Computed values

| Crystal | Space group | Case | Functional | Remark | Result | lab value |
|---|---|---|---|---|---|---|
| EuPtGe3 | I4mm, tetragonal | - | DFT-r2SCAN | - | constant-volume heat capacity (Cv, 50 K) 52.0 J/(mol K); constant-volume heat capacity (Cv, 100 K) 92.0 J/(mol K); constant-volume heat capacity (Cv, 200 K) 114.5 J/(mol K); constant-volume heat capacity (Cv, 298 K) 120.0 J/(mol K); constant-volume heat capacity (Cv, 600 K) 123.5 J/(mol K); constant-volume heat capacity (Cv, 1000 K) 124.5 J/(mol K) | - |
| chromium sulfur bromide (CrSBr) | Pmmn, orthorhombic | - | r2SCAN+rVV10 | - | constant-volume heat capacity (Cv, 50 K) 16.8 J/(mol K); constant-volume heat capacity (Cv, 100 K) 38.4 J/(mol K); constant-volume heat capacity (Cv, 200 K) 60.3 J/(mol K); constant-volume heat capacity (Cv, 298 K) 67.5 J/(mol K); constant-volume heat capacity (Cv, 600 K) 72.9 J/(mol K); constant-volume heat capacity (Cv, 1000 K) 74.1 J/(mol K) | - |
| FeGe2 | I4/mcm | - | PBEsol+DMFT | - | electronic specific heat coefficient 26.016 mJ/(mol K²) | - |
| MgNiZn3 | P1, triclinic | - | DFT-r2SCAN | - | energy above the convex hull 70 meV per atom; cohesive energy per atom 2.32 eV atom⁻¹; Fermi-level density of states 0.28 per eV per atom; unrenormalised electronic heat capacity coefficient 3.30 mJ/(mol K²); ρ_calc 6.52 g/cm³ | - |
| Hf2TiNi2Pd2As4 | Pm, monoclinic | - | DFT-r2SCAN | - | energy above the convex hull 20 meV per atom; cohesive energy per atom 5.01 eV atom⁻¹; Fermi-level density of states 0.14 per eV per atom; unrenormalised electronic heat capacity coefficient 3.7 mJ/(mol K²); ρ_calc 9.51 g/cm³; formation energy per atom including spin-orbit coupling -0.789 eV atom⁻¹ | - |
| La2Fe2Ga | Immm, orthorhombic | - | DFT-r2SCAN | - | energy above the convex hull 218 meV per atom; cohesive energy per atom 4.09 eV atom⁻¹; Fermi-level density of states 0.72 per eV per atom; unrenormalised electronic heat capacity coefficient 8.55 mJ/(mol K²); ρ_calc 6.84 g/cm³ | - |
| Tl2CS3 | C2/c | - | r2SCAN+rVV10 | - | S_vib(50 K) 60.6 J/(mol K); S_vib(100 K) 117.0 J/(mol K); S_vib(200 K) 189.6 J/(mol K); S_vib(298 K) 237.6 J/(mol K); S_vib(600 K) 331.8 J/(mol K); S_vib(1000 K) 405.6 J/(mol K) | - |
| delafossite PdCoO2 | R-3m | - | DFT-PBEsol | - | lowest ω_opt(Γ) (< 0 if imaginary) 160.9 cm^-1; direction-averaged CLTE at 300 K 6.205 ppm/°C; linear thermal expansivity normal to the c-axis at 300 K 6.937 ppm/°C; linear thermal expansivity along c at 300 K 4.741 ppm/°C; overall Grueneisen parameter (T = 300 K) 1.420; isobaric heat capacity at 300 K 72.36 J/(mol K) | - |
| La4YIn5 | P4/mmm | - | DFT-r2SCAN | - | energy above the convex hull 19 meV per atom; cohesive energy per atom 3.82 eV atom⁻¹; Fermi-level density of states 0.43 per eV per atom; unrenormalised electronic heat capacity coefficient 10.2 mJ/(mol K²); ρ_calc 6.74 g/cm³ | - |
| Nb2O3 | C2/c | - | PBEsol+DMFT | - | electronic specific heat coefficient 3.025 mJ/(mol K²) | - |
| ordered W2.5Mo0.5Al | P-4m2, tetragonal | - | PBEsol+DMFT | - | electronic specific heat coefficient 4.176 mJ/(mol K²) | - |
| FeTi2Ga2 | P4/mbm, tetragonal | ε_biax = +1.5% in the (001) plane | PBEsol+DMFT | - | electronic specific heat coefficient 20.520 mJ/(mol K²) | - |
| TiInB | P-6m2, hexagonal | - | r2SCAN, harmonic | - | r2SCAN first phonon gap ω_top/ω_bottom (no gap = 1) 1.49; r2SCAN zero-point vibrational energy 61.2 meV per atom; vib. entropy (298 K, r2SCAN) 71.4 J/(mol K) | - |
| La2NiIr3As4 | P-4m2, tetragonal | - | DFT-r2SCAN | - | energy above the convex hull 26 meV per atom; cohesive energy per atom 5.42 eV atom⁻¹; Fermi-level density of states 0.49 per eV per atom; unrenormalised electronic heat capacity coefficient 11.5 mJ/(mol K²); ρ_calc 10.84 g/cm³; formation energy per atom including spin-orbit coupling -0.873 eV atom⁻¹ | - |
| cubic double perovskite Ba2ScTaO6 | - | - | DFT-r2SCAN | - | S_vib(50 K) 17 J/(mol K); S_vib(100 K) 65 J/(mol K); S_vib(200 K) 159 J/(mol K); S_vib(298 K) 234 J/(mol K); S_vib(600 K) 390 J/(mol K); S_vib(1000 K) 512 J/(mol K) | - |
| L12 Ni3Sn | Pm-3m, cubic | - | PBEsol+DMFT | - | electronic specific heat coefficient 9.172 mJ/(mol K²) | Ni3Sn (P63/mmc): Sommerfeld coefficient = 9 mJ/(mol K²) (from the heat capacity, on a polycrystal) |
| La2Cu2S5 | P42/m, tetragonal | - | PBEsol+DMFT | - | electronic specific heat coefficient 8.811 mJ/(mol K²) | - |
| a-Si0.68Y0.24Sr0.08O1.8 | - | - | r2SCAN+rVV10 | a learned potential made the glass | S_vib(300 K) 2.00 k_B per atom; zero-point vibrational energy (ZPVE) 91.4 meV per atom | - |
| Zr2Ni2Sn | Cmmm, orthorhombic | - | DFT-r2SCAN | - | energy above the convex hull 70 meV per atom; cohesive energy per atom 5.35 eV atom⁻¹; Fermi-level density of states 0.54 per eV per atom; unrenormalised electronic heat capacity coefficient 6.35 mJ/(mol K²); ρ_calc 7.92 g/cm³; formation energy per atom including spin-orbit coupling -0.565 eV atom⁻¹ | - |
| WIrNi2Ge2 | P4mm, tetragonal | - | PBEsol+DMFT | - | electronic specific heat coefficient 11.424 mJ/(mol K²) | - |
| TaNi3Se4 | P-43m | - | DFT-r2SCAN | - | energy above the convex hull 61 meV per atom; cohesive energy per atom 4.50 eV atom⁻¹; Fermi-level density of states 0.32 per eV per atom; unrenormalised electronic heat capacity coefficient 6.00 mJ/(mol K²); ρ_calc 6.65 g/cm³; formation energy per atom including spin-orbit coupling -0.498 eV atom⁻¹ | - |
| CrNi15Sn4 | P4/mmm, tetragonal | - | DFT-r2SCAN | - | energy above the convex hull 18 meV per atom; cohesive energy per atom 4.41 eV atom⁻¹; Fermi-level density of states 0.57 per eV per atom; unrenormalised electronic heat capacity coefficient 27.0 mJ/(mol K²); ρ_calc 9.56 g/cm³; formation energy per atom including spin-orbit coupling -0.089 eV atom⁻¹ | - |
| MnFe6Ge6 | P6/mmm, hexagonal | - | DFT-r2SCAN | - | S_vib(50 K) 30 J/(mol K); S_vib(100 K) 118 J/(mol K); S_vib(200 K) 283 J/(mol K); S_vib(298 K) 399 J/(mol K); S_vib(600 K) 618 J/(mol K); S_vib(1000 K) 781 J/(mol K) | - |
| AgZn6Al | P4/mmm, tetragonal | - | DFT-r2SCAN | - | energy above the convex hull 45 meV per atom; cohesive energy per atom 1.89 eV atom⁻¹; Fermi-level density of states 0.30 per eV per atom; unrenormalised electronic heat capacity coefficient 5.60 mJ/(mol K²); ρ_calc 7.38 g/cm³ | - |